Q: What does r2SCAN meta-GGA give for Ag4SnP10 in R3m?
A: The mean Bader charge (Ag) is 0.14 e, the mean Bader charge (Sn) is 0.79 e and the mean Bader charge (P) is -0.13 e.

Q: What does DFT (PBEsol) give for W2Ni4Al3Ge3 in I4/mmm, no. 139?
A: The lowest optical phonon at the zone centre (negative if imaginary) is -92.60 cm⁻¹.

Task: estimate the r2SCAN meta-GGA result for PtSi3As2 in P1, no. 1.
Answer: nearest neighbours (Si–As) 2.34 Å, nearest neighbours (Pt–Si) 2.35 Å and nearest neighbours (Si–Si) 2.39 Å

Q: What does r2SCAN meta-GGA give for Sr2Cu4Ga3Ge in P-4m2, no. 115?
A: The formation energy is -0.31 eV/atom.

Task: estimate the DFT (PBEsol) result for Hf2Al2C in R-3m, no. 166.
Answer: density of states within about 0.2 eV of the Fermi level 0.572 states/eV per atom

Task: estimate the r2SCAN meta-GGA result for the (102) surface of SrMgSbF in P4/nmm (ending in MgF over Sb, from the bulk band edges).
Answer: surface electron affinity 2.47 eV

Q: What does r2SCAN meta-GGA give for Zr2AlAs in Amm2, no. 38?
A: The interband ε2 (0.5 eV) is 72, the interband ε2 (0.75 eV) is 46, the interband ε2 (1 eV) is 35, the interband ε2 (1.25 eV) is 25, the interband ε2 (1.5 eV) is 22 and the interband ε2 (2 eV) is 16.

Q: What does r2SCAN meta-GGA give for FeCo2Ir in P4/mmm, no. 123 (remark: metallic, and in good metals electrons carry most of the heat)?
A: The bulk over shear modulus is 2.71, the longitudinal sound speed is 5.26 km/s, the transverse sound speed is 2.62 km/s, the mean sound speed is 2.94 km/s, the Debye temperature is 378 K and the minimum lattice thermal conductivity is 1.1 W/(m K).

Q: What does r2SCAN meta-GGA give for a chemically disordered alloy of Nb5Se2Te2 in I4/m, no. 87?
A: The volume is 20.6 Å³/atom.

Q: What does r2SCAN meta-GGA give for Ca2MgPtO6 in P21/c, no. 14?
A: The elastic constant (C46) is -0.9 GPa.

Q: What does r2SCAN meta-GGA give for Ta2Ga3 in C2/m?
A: The nearest neighbours (Ta–Ga) is 2.66 Å and the nearest neighbours (Ga–Ga) is 2.80 Å.

Q: What does HSE06 hybrid DFT give for the Mg–Mg complex (Mg_Hf–Mg_Hf) in ordered Hf0.5Zr0.5O2 in Pc, no. 7 (alloy with ordered site occupancy) (remark: the host may rearrange around Mg_Hf–Mg_Hf(0))?
A: The metastable transition level above valence band (0/-1) is 1.56 eV and the metastable transition level below conduction band (0/-1) is 4.02 eV.

Q: What does r2SCAN meta-GGA give for Ba2CaPt9 in R-3m, no. 166?
A: The states at the Fermi level is 0.61 per eV per atom.

Task: estimate the r2SCAN + SOC result for p-type transport in Sr3CaPtO6 in R-3c, no. 167 (remark: The holes are so heavy that they may hop rather than move in bands, which the calculation assumes).
Answer: highest power factor over relaxation time (300 K) 5.6 ×10¹⁰ W/(m K² s), highest power factor over relaxation time (600 K) 4.6 ×10¹⁰ W/(m K² s) and highest power factor over relaxation time (900 K) 3.9 ×10¹⁰ W/(m K² s)

Q: What does r2SCAN+rVV10 give for Sr2InBiP in P21/m, no. 11?
A: The mean interband ε2 from 800 to 2500 nm is 5.3.

Q: What does r2SCAN meta-GGA give for Ti7Rh in Immm?
A: The states at the Fermi level is 1.07 per eV per atom.

Q: What does HSE06 hybrid DFT give for N vacancy in La3ONS2 in C2/m (remark: further charges may be stable)?
A: The transition level above valence band (+3/+2) is 1.40 eV, the transition level below conduction band (+3/+2) is 1.52 eV, the transition level above valence band (+2/+1) is 2.37 eV and the transition level below conduction band (+2/+1) is 0.56 eV.

Task: estimate the r2SCAN+rVV10 with HSE06 band edges result for Sn on In's site in zinc-blende InAs in F-43m (in the growth that favours it most) (remark: further charges may be stable).
Answer: formation energy with Fermi level at valence band top (charge +1) -0.48 eV and formation energy with Fermi level at valence band top (charge 0) -0.06 eV

Task: estimate the r2SCAN meta-GGA result for Pt4SiB in C2/m.
Answer: shear modulus 57.5 GPa, Young's modulus 160 GPa, Poisson ratio 0.39, density 16 g/cm³, hydrostatic bulk modulus 235 GPa and universal anisotropy index 11

Q: What does r2SCAN+U give for Pb2ZnCoO6 in R3, no. 146?
A: The net magnetic moment is 0.00 μB/atom.

Q: What does HSE06 hybrid DFT give for the S–Li complex (S_O–Li_i) in monoclinic HfO2 in P21/c, no. 14 (remark: S_O–Li_i(+5) may not be converged; a level of S_O–Li_i may be missing)?
A: The metastable transition level above valence band (+6/+5) is 0.20 eV, the metastable transition level below conduction band (+6/+5) is 5.48 eV, the metastable transition level above valence band (+5/+4) is 1.95 eV and the metastable transition level below conduction band (+5/+4) is 3.74 eV.

Q: What does SevenNet-l3i5 (machine-learned potential) give for Ca3SeC3 in P-6m2, no. 187 (-2.25% [0001] uniaxial strain)?
A: The lowest optical phonon at the zone centre (negative if imaginary) is 80.96 cm⁻¹.

Q: What does r2SCAN+rVV10 with HSE06 band edges give for an α-CdP2(100)/tetragonal SnO(001) heterostructure?
A: The valence offset (film less substrate) is -0.32 eV and the conduction offset (film less substrate) is 1.55 eV.

Task: estimate the PET-MAD-S 1.6 (machine-learned potential) result for ordered In0.5Ga0.5Sb0.75As0.25 in Pm, no. 6.
Answer: volume 30.3 Å³/atom

Q: What does r2SCAN meta-GGA give for L12 Mn3Ge in Pm-3m (-1.2% uniaxial strain along [001])?
A: The density of states within about 0.2 eV of the Fermi level is 0.606 states/eV per atom, the mean Fermi velocity is 2.833 10⁵ m/s, the spin polarisation near the Fermi level is -43.15 %, the largest spin moment on one atom is 3.243 μB, the energy relative to the unstrained cell is 0.904 meV/atom and the uniaxial stress, positive in tension is -1.724 GPa.
Experimentally, unstrained Mn3Ge (Pm-3m) has an ordered moment of 0.87 μB (powder, for Mn, saturation magnetisation per Mn).

Task: estimate the r2SCAN+SOC result for Ba incorporated on the La sublattice (Ba_La) in LaPdSi in P213, no. 198 (12.5% Ba-doped).
Answer: density of states within about 0.4 eV of the Fermi level 0.509 states/eV per atom

Task: estimate the r2SCAN meta-GGA result for Mg2Pd4Pt3 in C2/m.
Answer: resistivity times mean free path along worst axis 20.8 ×10⁻¹⁶ Ω m²

Q: What does r2SCAN + SOC give for electrons in AlNbO4 in P2/c?
A: The Seebeck coefficient at 900 K (doping 1e+18 per cm³) is -813 μV/K, the Seebeck coefficient at 900 K (doping 1e+19 per cm³) is -614 μV/K, the Seebeck coefficient at 900 K (doping 1e+20 per cm³) is -417 μV/K and the Seebeck coefficient at 900 K (doping 1e+21 per cm³) is -227 μV/K.

Task: estimate the r2SCAN meta-GGA result for Ag8Se in I4/mmm, no. 139.
Answer: states at the Fermi level 0.22 per eV per atom

Task: estimate the r2SCAN with HSE06 band edges result for N vacancy in Cu3N in Pm-3m (in equilibrium with the phases into which the crystal would decompose).
Answer: formation energy with Fermi level in mid gap 0.70 eV

Q: What does r2SCAN meta-GGA give for YBi2RuO8 in Cmmm, no. 65?
A: The elastic constant (C11) is 278 GPa, the elastic constant (C12) is -3.5 GPa, the elastic constant (C13) is 93.7 GPa, the elastic constant (C22) is 305 GPa, the elastic constant (C23) is 129 GPa and the elastic constant (C33) is 296 GPa.

Q: What does r2SCAN meta-GGA give for SrRh2Sn in P63/mmc, no. 194?
A: The calculated band gap with spin-orbit coupling is 0.00 eV.